The measured ionization energy of holmium is 6.02 eV.

For erbium, the ionization energy is 6.11 eV.